DFT-r2SCAN gives a neutral Se interstitial in Y8PSe4S3 (R-3m) (32-atom cell) a DOS within ~0.4 eV of E<sub>F</sub> of 0.346 states/eV per atom.
DFT-PBEsol gives cesium tetrafluoroaurate (CsAuF<sub>4</sub>) (#123) a DOS within ~0.2 eV of E<sub>F</sub> of 0.158 states/eV per atom.
DFT-r2SCAN predicts that Y<sub>8</sub>P<sub>3</sub>NSe<sub>4</sub> (#166) has a 11 component of the elastic stiffness tensor in Voigt notation of 172 GPa, a 12 component of the elastic stiffness tensor in Voigt notation of 44.3 GPa, a 13 component of the elastic stiffness tensor in Voigt notation of 58.2 GPa, a 33 component of the elastic stiffness tensor in Voigt notation of 152 GPa, a 44 component of the elastic stiffness tensor in Voigt notation of 73.0 GPa and a 14 component of the elastic stiffness tensor in Voigt notation of -20.4 GPa.
DFT-r2SCAN gives BaMg<sub>3</sub>Pt<sub>2</sub> (#12) a modulus of rigidity (G) of 24.4 GPa, an E of 64.4 GPa, a Poisson's ratio (μ) of 0.32, a theoretical density of 7.31 g/cm^3, a bulk modulus of 58.8 GPa and an A^U of 0.23.
DFT-HSE06 predicts that FrCuH4 (C2/m) has a theoretical bandgap energy of 2.72 eV.
HISS predicts that a (0 0 1)-oriented surface of HfAs (#63) (slab thickness = 4.4 Å) (remark: doubtful) has a theoretical lowest direct bandgap of 0.748 eV.
r²SCAN+rVV10 gives a film of hexagonal WB<sub>2</sub>(0001) on monoclinic BiSe<sub>2</sub>(10-1) a smallest cross-interface atomic separation of 2.50 angstrom and an interface dipole Δ of 0.09 eV.
DFT-r2SCAN predicts that BaAu<sub>2</sub>AlSn (#129) has a cell volume per atom of 24.5 Å³ per atom.
DFT-r2SCAN predicts that GdY2SbO7 (Cmcm) has a theoretical bandgap energy of 3.87 eV. Experiment gives GdY2SbO7 (pyrochlore, Fd-3m) an optical gap of 2.44 eV.
r²SCAN+rVV10 predicts that OsBr<sub>2</sub>F<sub>2</sub> (#65) has an effective hole mass along the crystallographic c axis of 0.88 m0, an effective hole mass parallel to a of 1.6 m0 and a b-axis hole effective mass of 1.9 m0.
DFT-r2SCAN gives monoclinic tripotassium sodium diselenate a valence-band hole effective mass at an angle of 4° to the reciprocal axis a* of 9.6 m0, a b-axis hole effective mass of 16 m0 and a hole eff. mass (4° from c) of 20 m0.
DFT-r2SCAN gives HfPdPt<sub>2</sub> (#123) a worst-axis ρ<sub>0λ</sub> of 67.7 ×10⁻¹⁶ Ω m².
r²SCAN-L gives Sc8CdAg3 (C2/m) (remark: doubtful: it includes the strain energy of another functional's geometry) a ΔH<sub>f</sub> of -0.11 eV/atom.
r²SCAN+rVV10 predicts that amorphous indium germanium tungsten oxide (Ge/(In+Ge+W) = 0.22, W/(In+Ge+W) = 0.19) (remark: a learned potential made the glass) has a density (d) of 6.341 g/cm^3, an E of 84.551 GPa, an average coordination number of the cations of 5.299, a bond length (mean) of 2.028 angstrom and a ΔE<sub>f</sub> of -1.905 eV/atom.
DFT-r2SCAN predicts that Cr<sub>3</sub>Pd (#223) has a cell volume per atom of 14.4 Å³ per atom.
MACE-MPA-0 (machine-learned potential) gives MgAuCu2 (I4/mmm) a lowest optical-branch frequency at the BZ center (negative for an imaginary mode) of 109.9 1/cm.
DFT-r2SCAN predicts that Ba2MgSbO6 (Fm-3m) has a wavelength of the reflectance dip of 670 nm and a reflectivity at the dip of 1 %.
DFT-r2SCAN predicts that barium orthostannate (Ba<sub>2</sub>SnO<sub>4</sub>) (#123) has a total magnetic moment per atom of 0.00 μB per atom.
r²SCAN with HSE06 band edges gives interstitial N in GaAl3N4 (Pmn21) (remark: further charges may be stable) a ZPL (h⁺ capture at q = -1) of 2.58 eV, a relaxation energy for hole capture in charge state -1 of 1.06 eV, a PL peak position for radiative hole capture by the -1 charge state of 1.52 eV and a 300 K emission peak width (FWHM) for capture of a VBM hole by the -1 charge state of 0.70 eV.
r²SCAN+rVV10 shifted to the HSE06 gap predicts that CsRb2CdBr5 (I4/mcm) has a refractive index n (λ → ∞) of 1.73, a clamped-ion dielectric permittivity ε(∞) of 3.00, a real part of the complex refractive index at 589 nm of 1.77, a birefringence Δn at long wavelengths of 0.016, an optical anisotropy Δn (589 nm) of 0.018 and an Abbe value of 32.
r²SCAN+U predicts that the (10-10) surface of 2H-BaMnO3 (P63/mmc) (ending in Ba over O) has a site-projected magnetic moment of the outermost Mn atoms of 2.52 μ_B.
r²SCAN + spin-orbit coupling gives MgCd<sub>7</sub>O<sub>8</sub> (#156) (remark: The undoped crystal's own electrons and holes change the coefficient by 10 μV/K or more up to 10¹⁹ per cm³ at 600 K and up to 10²⁰ at 900 K, and the second set's often at heavier doping and lower temperature too. Those values, of which some even have their sign reversed, hang on the gap, and on giving electrons and holes the same relaxation time. r2SCAN usually makes a gap too narrow. HSE06 gives these bands a gap of 1.45 eV) an intrinsic carrier concentration at 300 K of 7.9e+14 cm⁻³, an intrinsic carrier concentration at 600 K of 3.2e+17 cm⁻³ and an intrinsic carrier concentration at 900 K of 3.2e+18 cm⁻³.
r²SCAN+rVV10 gives a (1 0 0)-oriented surface of AuIrTe<sub>4</sub> (#10) a surface energy per unit area of 0.47 J m-2.
DFT-PBEsol predicts that CoWN<sub>2</sub> (#186) (remark: not the ground state) has a DOS within ~0.2 eV of E<sub>F</sub> of 0.798 states/eV per atom, a degree of spin polarisation around E<sub>F</sub> of -36.51 %, a G<sub>H</sub> of 126.2 GPa, a Hill Young's modulus E<sub>H</sub> of 325.8 GPa, an elastic constant C<sub>11</sub> of 500.8 GPa and an elastic constant C<sub>12</sub> of 156.1 GPa.
r²SCAN + spin-orbit coupling predicts that C<sub>13</sub>H<sub>17</sub>BrClNO<sub>2</sub> (#4) has a spin splitting of the valence band of 6 meV and a spin splitting of the conduction band of 0.00 meV.
DFT-HSE06 gives Tl<sub>3</sub>ScSb<sub>2</sub>S<sub>6</sub> (#12) a theoretical smallest direct gap of 1.24 eV, a theoretical band-gap energy (incl. SOC) of 1.06 eV and a theoretical lowest direct bandgap including spin-orbit interaction of 1.09 eV.
r²SCAN + spin-orbit coupling gives Zn<sub>4</sub>InGaO<sub>7</sub> (#194) a spin splitting of the valence band of 0.00 meV, a spin-splitting coefficient α<sub>VB</sub> of 0.00 eV Å, a spin splitting of the conduction band of 0.00 meV and a conduction-band spin-splitting constant α of 0.00 eV Å.
WC gives Ru<sub>2</sub>FeAl (#123) a DOS within ~0.4 eV of E<sub>F</sub> of 0.707 states/eV per atom, a degree of spin polarisation around E<sub>F</sub> of -1.36 % and a largest local spin magnetic moment μ<sub>spin</sub> of 2.464 μ_B.
DFT-r2SCAN predicts that BaSi2B2O8 (P-3) has a cell volume per atom of 12.2 Å³ per atom. In the lab, BaSi2B2O8 (Pnma) shows a volume of 11.57 Å³/atom (diffraction).
r²SCAN+U gives manganese(II) phosphate (Mn<sub>3</sub>(PO<sub>4</sub>)<sub>2</sub>) (#14) a theoretical density of 3.75 g/cm^3 and a signed distance to the hull of all other phases (positive above) of -24 meV/atom. In the lab, Mn3(PO4)2 (phase not stated) shows a density of 3.798 g/cm³ (X-ray cell).
DFT-r2SCAN predicts that HoVB<sub>4</sub> (#55) has a 450 nm reflectance of 45 %, a 550 nm reflectance of 46 %, a 633 nm reflectance of 47 % and a 650 nm reflectance of 48 %.
PET-OMAD-S (machine-learned potential) gives Mo<sub>2</sub>Si (#140) (strained +1.8% in shear between [100] and [001]) a lowest optical-branch frequency at the BZ center (negative for an imaginary mode) of 162.8 1/cm.